1. rhombohedral Rh3 Sc1 Si7 [R3̄c, rhombohedral], dilute-limit Sb incorporation: DFT-r2SCAN (remark: it replaces Sc; with a chemical potential of -2.08 eV for the replaced atom) solution energy relative to the elemental solute 1.87 eV
2. triclinic Br1 Cl3 Cu1 Ga1 [P1, triclinic]: r2SCAN+rVV10 (remark: without LO-TO splitting) highest-frequency Γ mode without LO–TO splitting 354 cm^-1
3. D022 tantalum trialuminide [I4/mmm, tetragonal]: DFT-r2SCAN electron-phonon coupling strength 0.13, proportion of the total e-ph coupling strength λ carried by the three lowest-lying branches 17 %, critical temperature for superconductivity 0.00 K, anisotropic T_c 0.00 K, phonon-enhanced Sommerfeld coefficient 2.4 mJ/(K² mol of formula units), DOS at E_F summed over both spin channels 0.23 per eV per atom
4. Ir(111)/MnIr(101) stack: r2SCAN+rVV10 work of separation W_sep 5.44 J m⁻², shortest film–substrate distance 2.68 angstrom, contact potential 0.660 eV
5. Ba2TeSe [Pmmn]: r2SCAN+rVV10 distance to the convex hull 16 meV atom⁻¹, cohesive energy (E_coh) 4.65 eV/atom, calculated density 5.05 g cm⁻³, E_form (SOC) -2.235 eV/atom
6. NiPTe [Pbcn]: r2SCAN+rVV10 Ni 3d PDOS at E_F (states/eV/Ni atom) 0.39, P 3p PDOS at E_F (states/eV/P atom) 0.10, Te 5s PDOS at E_F (states/eV/Te atom) 0.016, Te 5p PDOS at E_F (states/eV/Te atom) 0.23
7. Sc2Te3 [P21/m]: r2SCAN+rVV10 elastic constant C44 25.9 GPa, elastic constant C55 23.5 GPa, elastic constant C66 21.1 GPa, elastic constant C15 -1.9 GPa, elastic constant C25 2.5 GPa, elastic constant C35 8.6 GPa
8. Ruddlesden-Popper Ba₂ZrO₄ [I4/mmm, tetragonal], niobium-for-zirconium substitution: r2SCAN with HSE06 band edges (remark: further charges may be stable) number of unpaired spins in charge state +1 0.00, number of unpaired spins in charge state 0 1
9. ternary skutterudite Ge₃Ir₂S₃ [R3̄, rhombohedral], missing germanium atom, at (0.02, 0.18, 0.34), Wyckoff 18f: r2SCAN with HSE06 band edges number of unpaired spins in charge state 0 0.00, number of unpaired spins in charge state -1 1, number of unpaired spins in charge state -3 1
10. MoRu6Co3 [P3m1]: DFT (LDA) electronic density of states near the Fermi level (within about 0.4 eV) 1.084 states/eV per atom, spin polarisation near the Fermi level -5.89 %, maximum local spin moment 1.254 μB
11. orthorhombic Cu1 Pr1 Ra1 S3 [Cmcm, orthorhombic]: r2SCAN+rVV10 mean atomic volume 25 Å^3/atom
12. monoclinic C₁₂H₁₀O₂ [P2₁/c, monoclinic]: r2SCAN+rVV10 mean atomic volume 10 Å^3/atom; vs observed: volume = 10.25 Å³/atom (150 K, diffraction)
13. triclinic C₃₂H₃₂N₂O₄S₄ [P1̄, triclinic]: r2SCAN+rVV10 average Bader charge of C 0.16 e, average Bader charge of H 0.03 e, average Bader charge of O -1.21 e, average Bader charge of N -1.26 e, average Bader charge of S 0.29 e
14. FeCoNiAl [F-43m]: DFT-r2SCAN Fe 3d PDOS at E_F (states/eV/Fe atom) 0.60, Co 3d PDOS at E_F (states/eV/Co atom) 0.16, Ni 3d PDOS at E_F (states/eV/Ni atom) 0.62, Al 3p PDOS at E_F (states/eV/Al atom) 0.24
15. rhombohedral Al3 Mg2 Rh1 [R3̄m, rhombohedral]: DFT-HSE06 elastic modulus C33 227.9 GPa, elastic modulus C44 67.95 GPa, VRH Poisson's ratio 0.229, isotropic aggregate V_P 6.934 km/s, polycrystalline transverse sound velocity 4.110 km/s, Debye temperature from elastic constants 530.5 K
16. Ga₂AsP(100) [zincblende (110)]/KNO₃(112̄0) stack: r2SCAN+rVV10 work of separation W_sep 0.33 J m⁻², shortest film–substrate distance 2.15 angstrom, dipole-induced potential shift at the interface 1.47 eV
17. Al3Se2S2 [C2/m]: r2SCAN with the coupling to phonons r2SCAN electronic specific heat coefficient γ, including any spin-orbit correction 4.66 mJ/(mol K²)
18. trigonal Cl6 Mg1 Sb1 Tl1 [P312, trigonal]: DFT-HSE06 lattice parameter a 6.760 angstrom, c 7.155 angstrom, calculated density 3.302 g cm⁻³, average nearest-neighbor distance 2.622 angstrom
19. tetragonal Ca1 N1 P1 Zn1 [P4/nmm, tetragonal], in the CaNiPN lattice: DFT (LDA) electronic density of states near the Fermi level (within about 0.2 eV) 0.177 states/eV per atom
20. rhombohedral As1 Cu1 Ge1 Se1 (0001) [R3m, rhombohedral]: RPBE (remark: on the As side of (0001), next to As and Ge) E_a(O₂(g) dissociative adsorption, RPBE) 1.50 eV
21. hexagonal thallium(I) orthoborate [P6₃/m, hexagonal]: DFT-r2SCAN single-axis rms displacement u_rms (Tl, 298 K) 0.152 angstrom, single-axis rms displacement u_rms (B, 298 K) 0.123 angstrom, single-axis rms displacement u_rms (O, 298 K) 0.156 angstrom
22. tetragonal N1 Sc2 [I4₁/amd, tetragonal]: DFT-PBEsol electronic density of states near the Fermi level (within about 0.2 eV) 0.982 states/eV per atom, Voigt–Reuss–Hill shear modulus 79.37 GPa, VRH Young's modulus 194.8 GPa, elastic modulus C11 238.4 GPa, elastic modulus C12 66.12 GPa, elastic modulus C13 76.95 GPa
23. MgGa2Se2S2 [R-3m], electrons: HSE06 + SOC Seebeck coefficient at 600 K and a carrier concentration of 1e+18 cm⁻³ -370 uV/K, Seebeck coefficient at 600 K and a carrier concentration of 1e+19 cm⁻³ -185 uV/K, Seebeck coefficient at 600 K and a carrier concentration of 1e+20 cm⁻³ -74 uV/K
24. tetragonal Li2 Na1 S4 U1 [I4̄m2, tetragonal]: DFT-r2SCAN formation energy -1.6 eV/atom